DFT results

## SmKO2 [#166]
r²SCAN results
ρ: 5.39 g cm⁻³
signed distance to the hull of all other phases (positive above): -129 meV atom⁻¹
lab value: density 5.45 g/cm³ (α-NaFeO2 type, X-ray density)

## AlNaSiO4 [#29], interstitial H atom, at the defect's most favorable μ limit
r²SCAN with HSE06 band edges results
defect formation enthalpy with the Fermi energy at midgap: 1.40 eV

## LaMnZr2N4 [Cmcm]
r²SCAN results
Bader partial charge averaged over La sites: 1.78 e
Bader partial charge averaged over Mn sites: 1.08 e
Bader partial charge averaged over Zr sites: 2.14 e
Bader partial charge averaged over N sites: -1.79 e

## ordered TlSe0.5S0.5 [#127], temperature: 300, bands: hse06, carriers: electrons, doping: 19
r²SCAN's bands fitted to HSE06's (with spin-orbit coupling) results
electronic band gap used (HSE06 hybrid functional, spin-orbit effects included): 0.81 eV

## T′-CuNd2O4, at the r2SCAN+U geometry
r²SCAN+U with independent particles and r²SCAN+U's gap results
ε_inf: 5.67

## ZnAlF5·2H2O [#74]
r²SCAN results
ν of the strongest IR band: 3612 cm^-1
intensity of the strongest IR band: 2219 km/mol
total intensity of the IR-active modes: 6994 km/mol
highest polar longitudinal optical phonon frequency: 3672 cm^-1

## CaGe4O9 [#5], (010) plane strained biaxially by +1%
PBEsol results
softest optical mode frequency at q = 0 (negative if unstable): 88.53 cm^-1
direction-averaged optical dielectric constant: 3.608
isotropically averaged refractive index n(λ → ∞): 1.900

## C10H13BiCl2O2 [P-1]
r²SCAN+rVV10 results
elastic constant C24: -0.2 GPa
elastic constant C25: -2.7 GPa
elastic constant C26: -0.2 GPa
elastic constant C34: 0.2 GPa
elastic constant C35: -2.5 GPa
elastic constant C36: -0.2 GPa

## C12H12Br4CuN2 [#2]
HSE06+D3(BJ) results
volume: 12.1 Å3/atom
lab value: volume 12.62 Å³/atom (120 K, diffraction)

## LiBH3 [#12]
r²SCAN + SOC results
valence-band spin-splitting energy: 0.00 meV
valence-band spin-splitting strength αv: 0.00 eV Å
magnitude of the conduction-band spin splitting: 0.00 meV
coefficient α of the linear-in-k spin splitting in the conduction band: 0.00 eV Å

## ZnRhRuTa [#216]
r²SCAN results
bulk elastic modulus: 247 GPa

## PbS [#194]
r²SCAN+rVV10 results
distance to the convex hull: 154 meV atom⁻¹
cohesive energy: 3.61 eV per atom
ρ: 6.23 g cm⁻³
heat of formation with spin-orbit effects included: -0.403 eV per atom
lab value: PbS (Fm-3m): cohesive energy 574.2 kJ/mol (298 K), formation enthalpy -100.4 kJ/mol, or -0.5203 eV/atom (298 K); PbS (rock salt, Fm-3m): density 7.6 g/cm³ (300 K)

## WVPbO6 [#5]
HSE06 results
computed energy gap: 2.34 eV

## AlB3N3As [#187]
r²SCAN+rVV10 results
computed energy gap: 0.00 eV

## Cd5OS4 [#119], mobile holes (h⁺)
r²SCAN + SOC results
remark: The undoped crystal's own electrons and holes change the coefficient by 10 μV/K or more up to 10¹⁸ per cm³ at 900 K, and the second set's often at heavier doping and lower temperature too. Those values hang on the gap, and on giving electrons and holes the same relaxation time. r2SCAN usually makes a gap too narrow
thermopower S with 1e+18 carriers/cm³ at 900 K: 724 μV K⁻¹
thermopower S with 1e+19 carriers/cm³ at 900 K: 566 μV K⁻¹
thermopower S with 1e+20 carriers/cm³ at 900 K: 369 μV K⁻¹
thermopower S with 1e+21 carriers/cm³ at 900 K: 181 μV K⁻¹

## K3IrO4 [I4/mmm]
r²SCAN results
effective mass of electrons in the (001) plane: 1.2 m_0
effective mass of electrons along the crystallographic c axis: 3.5 m_0

## IrBiP [P21/c], electrons
HSE06 + SOC results
thermopower S with 1e+18 carriers/cm³ at room temperature: -478 μV K⁻¹
thermopower S with 1e+19 carriers/cm³ at room temperature: -280 μV K⁻¹
thermopower S with 1e+20 carriers/cm³ at room temperature: -96 μV K⁻¹
thermopower S with 1e+21 carriers/cm³ at room temperature: -41 μV K⁻¹

## YbMg2Bi2 [P-3m1]
r²SCAN + SOC results
remark: The undoped crystal's own electrons and holes change the coefficient by 10 μV/K or more up to 10²¹ per cm³ at 300 K, up to 10²¹ at 600 K and up to 10²¹ at 900 K, and the second set's often at heavier doping and lower temperature too. Those values, of which some even have their sign reversed, hang on the overlap, and on giving electrons and holes the same relaxation time. r2SCAN can close a real gap; The holes are so heavy that they may hop rather than move in bands, which the calculation assumes
S (undoped, 300 K): -65 μV K⁻¹
S (undoped, 600 K): -86 μV K⁻¹
S (undoped, 900 K): -93 μV K⁻¹

## ULi6O6 [#166], evaluated at temperature T = 600 K
r²SCAN results
lattice contribution to the thermal conductivity: 4.8 W/(m·K)
isotopically pure lattice thermal conductivity: 4.8 W/(m·K)
lattice thermal conductivity including grain-boundary scattering (100 nm grains): 3.8 W/(m·K)
lattice contribution to the thermal diffusivity: 1.4 mm²/s
volumetric heat capacity at constant volume: 3.33 MJ/(m³ K)
heat-capacity-weighted anharmonic linewidth (% of frequency): 6.3

## PdKCsBr4 [#47]
r²SCAN+rVV10 results
distance to the convex hull: 26 meV atom⁻¹
cohesive energy: 3.06 eV per atom
ρ: 3.86 g cm⁻³

## Au10Pd2La [#69]
r²SCAN results
ωp: 4.39 eV
root-mean-square Fermi velocity: 6.52 ×10⁵ m/s
bulk resistivity × electron mean free path: 18.0 ×10⁻¹⁶ Ω m²
smallest principal plasma frequency: 3.50 eV
maximum plasma energy ħω_p: 4.91 eV
ρλ along the most favorable axis: 14.5 ×10⁻¹⁶ Ω m²

## wurtzite AlN [#186]
r²SCAN results
dh: 0.9 pC/N
minimum principal piezoelectric strain coefficient for a field along the polar axis: -2.1 pC/N
highest piezoelectric charge constant in shear: 6.0 pC/N
k²_max (thickness-shear mode): 6.2 %
thin-film sensor figure of merit (FOM) under substrate clamping: 11.6 GV/m

## La4CoRu [P21/c]
r²SCAN results
unscreened Drude plasma energy: 2.17 eV
unscreened plasma energy (minimum over polarisation directions): 1.70 eV
first (lowest) plasmon energy: 10.51 eV
Q_LSP (−ε′/ε″) at 633 nm: 0.12
solar absorptance αs (opaque): 42 %
visible light transmittance of a 10 nm film: 22 %

## Y2Co2Sn [Cmmm]
HSE06 results
computed energy gap: 0.00 eV

## La2Ru2Si [C2/c], 99Ru Mössbauer spectrum
r²SCAN results
ruthenium isomer shift referenced to metallic ruthenium: -0.14 mm/s
quadrupole coupling eQV_zz at the Ru site: 1.09 mm/s
electric field gradient Vzz at Ru: 14.1 ×10²¹ V/m²
asymmetry parameter of the electric field gradient at Ru: 0.83

## Mn5(HAsO4)2(AsO4)2·10H2O [#2]
r²SCAN+U results
energy separation between the spin-up and spin-down valence band maxima: 0.04 eV
width of the fully spin-polarized energy window above the CBM: 0.02 eV

## Ba4AuGa [C2/c]
r²SCAN results
Ba 5d projected DOS at the Fermi level (states/eV per Ba atom): 0.74
Au 5d projected DOS at the Fermi level (states/eV per Au atom): 0.027
Ga 4s projected DOS at the Fermi level (states/eV per Ga atom): 0.020
Ga 4p projected DOS at the Fermi level (states/eV per Ga atom): 0.98

## Li2MoO3(TeO3) [P21/c], at 300 K
r²SCAN results
frequency ω at which the normalized cumulative κL reaches 50%: 48 cm^-1
frequency ω at which the normalized cumulative κL reaches 90%: 132 cm^-1

## Sc3CuSn3 [C2/m]
r²SCAN results
total spin mag. moment incl. SO coupling: 0.24 μB per formula unit

## Y2Na2B2TeO10 [#14]
r²SCAN results
effective mass of electrons: 0.74 m_0

## SnPt2Ca [#194]
r²SCAN results
closest Pt–Sn contact distance: 2.73 Å
closest Ca–Pt contact distance: 3.02 Å

## TcInBa2O6 [#225]
r²SCAN results
magnetic moment on the technetium atom: 1.15 Bohr magnetons
magnetic moment on the oxygen atom: 0.04 Bohr magnetons